Nb₅PdAu₄ [P4/mmm] by DFT (r2SCAN) → elastic tensor component C11 286 GPa, elastic tensor component C12 114 GPa, elastic tensor component C13 169 GPa, elastic tensor component C33 280 GPa, elastic tensor component C44 116 GPa, elastic tensor component C66 35.6 GPa
NaFeCl₃ [P2₁/m] by hybrid DFT (HSE06) → maximum absolute local magnetic moment on Fe (atomic-sphere integration) 3.58 Bohr magnetons
(010)-oriented AgBSe₂ surface [C2/c], terminated by 2 Se over Ag, from the bulk band edges by r²SCAN+rVV10 → surface ionization energy 5.32 eV
Y₆Zn₅Sn [Immm] by DFT (r2SCAN) → ρλ along the worst axis 25.1 ×10⁻¹⁶ Ω m²
AcCoTcO₆ [P312] by r²SCAN+U → mean atoms-in-molecules (AIM) charge on Co 1.56 e, mean atoms-in-molecules (AIM) charge on Ac 2.43 e, mean atoms-in-molecules (AIM) charge on Tc 2.52 e, mean atoms-in-molecules (AIM) charge on O -1.08 e
ZnHf(SO4)3 [R3c] by DFT (r2SCAN) → hull distance 0.0 meV atom⁻¹, cohesive energy (E_coh) 4.88 eV per atom, calculated density 3.56 g/cm³, formation energy per atom including spin-orbit coupling -1.893 eV per atom
TaNb₂Ga [P4/mmm] by DFT (r2SCAN) → per-atom electron population of the occupied Ta(5d) states 3.9, tantalum 5d band centre (filled states only, Fermi level at zero) -1.94 eV, per-atom electron population of the occupied Nb(4d) states 4.3, niobium 4d band centre (filled states only, Fermi level at zero) -2.13 eV, per-atom electron population of the occupied Ga(4s) states 1.0, gallium 4s band centre (filled states only, Fermi level at zero) -7.18 eV
Ia-3 Y2O3(110) on Im-3m Mo(110) by r²SCAN+rVV10 (remark: this method missed its lab check) → static dielectric constant ε_⊥ of the film perpendicular to its plane 12.5
MgGeO₃ ilmenite by DFT (r2SCAN) → average static dielectric constant 10.0, mean energy ⟨ħω⟩ of the polar phonon modes 87 meV, mean phonon energy 53 meV; vs measured: MgGeO3 (Pbca): static permittivity 6.8 (polycrystal, microwave dielectric measurement)
Na₂TiTe₃ [C2/m] by r²SCAN+rVV10 → cell volume per atom 27.9 Å³ per atom
Bi₃AmRu₄O₁₄ [R-3m] by DFT (r2SCAN) → calculated E_g (with SOC) 0.00 eV
Sc4Ru2ZnSn [R-3m] by DFT (r2SCAN) → orbital-resolved DOS at E_F for Sc 3d (eV⁻¹ per Sc atom) 0.47, orbital-resolved DOS at E_F for Ru 4d (eV⁻¹ per Ru atom) 0.41, orbital-resolved DOS at E_F for Zn 3d (eV⁻¹ per Zn atom) 0.011, orbital-resolved DOS at E_F for Sn 5s (eV⁻¹ per Sn atom) 0.045, orbital-resolved DOS at E_F for Sn 5p (eV⁻¹ per Sn atom) 0.13
Zr5Sn3Si [P63/mcm], (10-11) surface, ending in Zr2Si over Sn by DFT (r2SCAN) → E_vac − E_F 3.76 eV
CoTaTe2 [P3m1] by r²SCAN + spin-orbit coupling (remark: The undoped crystal's own electrons and holes change the coefficient by 10 μV/K or more up to 10¹⁹ per cm³ at 600 K and up to 10²⁰ at 900 K, and the second set's often at heavier doping and lower temperature too. Those values hang on the gap, and on giving electrons and holes the same relaxation time. r2SCAN usually makes a gap too narrow. HSE06 gives these bands a gap of 0.70 eV) → Seebeck tensor component S_aa at 300 K without doping -277 μV/K, Seebeck tensor component S_aa at 600 K without doping -50 μV/K, Seebeck tensor component S_aa at 900 K without doping -2 μV/K, c-axis Seebeck coefficient α_c (undoped, T = 300 K) 209 μV/K, c-axis Seebeck coefficient α_c (undoped, T = 600 K) 133 μV/K, c-axis Seebeck coefficient α_c (undoped, T = 900 K) 98 μV/K
YCuIn [P63/mmc] by DFT (r2SCAN) → real part of the relative permittivity at 633 nm -6.0, imaginary part of the dielectric function at 633 nm 11
BaLaGa [P4/nmm] by DFT (r2SCAN) → ε″ (interband, 3 eV) 7.4, ε″ (interband, 5 eV) 4.0
orthorhombic Sc₂W₃O₁₂, Cl-for-O substitution (Cl_O), Wyckoff 8d, x = 0.17, y = 0.36, z = 0.2, optimal growth conditions for forming this defect by r²SCAN with HSE06 band edges → formation energy (charge +1, Fermi level at VBM) -2.21 eV, formation energy (charge 0, Fermi level at VBM) 1.92 eV, formation energy (charge -1, Fermi level at VBM) 7.08 eV
SrCa2O3 [P-3m1], at 600 K by DFT (r2SCAN) → lattice thermal conductivity κ_L in the a direction 4.5 W m⁻¹ K⁻¹, b-axis lattice thermal conductivity 4.5 W m⁻¹ K⁻¹, LTC along the c-axis 4.0 W m⁻¹ K⁻¹
Ca₂OTe [P4/nmm] by MACE-MPA-0 (machine-learned potential) → E_f -2.32 eV per atom
monoclinic HfO₂, S–W defect pair (S_O–W_Hf) by hybrid DFT (HSE06) (remark: a level of S_O–W_Hf may be missing) → ε(0/-) − E_v 4.48 eV, E_c − ε(0/-) 1.20 eV
LaNiAl₄Ge₂ [R-3m] by DFT (PBEsol) → bulk elastic modulus 90 GPa
SmNi₂Si₂ [I4/mmm] by DFT (r2SCAN) (remark: metallic, and in good metals electrons carry most of the heat) → Pugh ratio (K/G) 1.83, longitudinal speed of sound 5.89 km s⁻¹, sound velocity v_T (shear mode) 3.31 km s⁻¹, mean sound speed 3.68 km s⁻¹, θ_Debye 442 K, minimum lattice thermal conductivity 1.1 W m⁻¹ K⁻¹
Si₃C [P-3m1], +1% uniaxial strain parallel to [11-20] by HSE12s (remark: without LO-TO splitting) → highest optical phonon frequency at Γ 791 cm⁻¹
Ag2NiTi2S6 [P-31m] by DFT (r2SCAN) → Néel temperature T_N 44 K, mean-field estimate of the ordering temperature 55 K, Weiss temperature 21 K, spin wave (SW) bandwidth W_SW 19 meV, max. magnon speed 5.1 km s⁻¹